Rb2TlBiF6 (R3); r²SCAN+rVV10; ΔEf -2.63 eV per atom
B1 MgS, external pressure of 5 GPa; DFT-PBEsol; cell volume per atom 16.4 A^3/atom [experimental value: MgS (Fm-3m) at ambient pressure: volume = 17.61 Å³/atom (diffraction)]
NaCoO2 (C2/m, monoclinic); DFT-PBE; net magnetic moment μ 0.50 μ_B/atom
ScAlO3 perovskite (Pnma); DFT (r2SCAN); shear modulus 132 GPa; Young modulus 331 GPa [experimental value: shear modulus = 140 GPa (perovskite, isotropic aggregate)]
Li6HgBi (R-3m); r²SCAN+rVV10, from the optical spectrum; Drude plasma frequency 4.89 eV
BaSrZr2O6 (I-42m, tetragonal); rigid-ion Morse (force field); lowest q = 0 optical phonon frequency ν_opt (minus sign if imaginary) 28.70 cm-1
BeGeF4 (P21, monoclinic); DFT (r2SCAN); dh 13.9 pC/N; max. piezoelectric shear coefficient d_shear 37.7 pC/N; largest squared coupling factor of the thickness-shear mode 9.1 %
Mn3O2(PO4)2 (P-1); DFT (r2SCAN); density ρ 3.95 g cm⁻³; energy above the lowest-energy combination of other phases 64 meV per atom; cohesive energy per atom 5.16 eV per atom
ordered PtS0.5Se1.5 (P2/m, monoclinic), two-dimensional (2D) nanosheet, 1 monolayer; rev-vdW-DF2; cleaving energy 0.41 J m⁻²
cubic SrMoO3; DFT (r2SCAN); max. atomic moment 0.78 μ_B; μ0M 0.00 T; magnitude of the spin polarisation of the Fermi-level density of states 0.0 %; magnetic energy difference ΔE = E_other − EFM (lowest-energy other order) -95 meV per magnetic atom
orthorhombic GeS, two-dimensional (2D) nanosheet, 2L; DFT (LDA); cleaving energy 0.50 J m⁻²
ZnHgSeTe (R3m, rhombohedral); Stillinger-Weber (force field); lowest q = 0 optical phonon frequency ν_opt (minus sign if imaginary) 57.66 cm-1
La2O2Se (P-3m1, trigonal); vdW-DF-cx; ΔEf -3.19 eV per atom
Sn3Se2Te (P-3m1, trigonal); DFT (LDA); lowest q = 0 optical phonon frequency ν_opt (minus sign if imaginary) 36.90 cm-1
SnBrCl (Amm2, orthorhombic); hybrid DFT (HSE06); calculated direct band gap 3.46 eV; calculated band gap in the presence of spin-orbit coupling 3.27 eV
AgBiSCl2 (Cmcm, orthorhombic); DD-r²SCANH with spin-orbit coupling; bandgap difference (lowest direct − fundamental, DD-r2SCANH) 0.00 eV
ScPtH3 (Cmcm, orthorhombic); DFT (r2SCAN); cell volume per atom 9.0 A^3/atom
BaMnSb2 (I4/mmm, tetragonal); DFT (r2SCAN); density ρ 5.84 g cm⁻³; cohesive energy per atom 3.40 eV per atom
ordered Sb2Te2.5Se0.5 (Cm, monoclinic), (010) facet, film thickness 4.2 Å; DFT (r2SCAN); surface electron affinity (EA) 3.49 eV
marcasite-type OsSb2, temperature: 300, grain: 50; Boltzmann equation in PET-MAD, on a structure that the potential relaxed and DFT didn't; off-diagonal share of the lattice thermal conductivity at 300 K in an MLIP-based BTE calculation 0.0 %; relative weight of the four-phonon channel in the scattering of phonons that carry heat, from MLIP-based Boltzmann transport at 300 K 8 %; phonon MFP at 50% of cumulative κL at 300 K from the Boltzmann transport equation with an MLIP 69.7 nm; orientationally averaged lattice thermal conductivity κ_lat with grain-boundary scattering (d = 50 nm, T = 300 K, ML potential, BTE) 8.54 W/m-K
CsMnI3 (P63/mmc), +1.2% shear strain between [1-100] and [0001]; DFT-PBE; largest atomic spin magnetic moment 4.224 μ_B; ΔE vs. the undeformed cell 0.021 meV per atom; shear stress τ 0.009 GPa [experimental value: unstrained CsMnI3 (P63/mmc): ordered moment = 3.7 μB (powder, for Mn, neutron diffraction)]
CaPd2Ge2 (I4/mmm, tetragonal), -1.5% equibiaxial strain in (001); DFT-PBEsol (remark: doubtful); ΔE vs. the undeformed cell 2.429 meV per atom
TiTe2 (Fd-3m, cubic); PET-OMat-S (machine-learned potential); cell volume per atom 27.7 A^3/atom [experimental value: TiTe2 (P-3m1): volume = 26.76 Å³/atom (diffraction)]
U3Rh2PtZn3 (P-62m, hexagonal), element: H; DFT (r2SCAN); mean binding energy of the H atoms taken up on filling 0.08 eV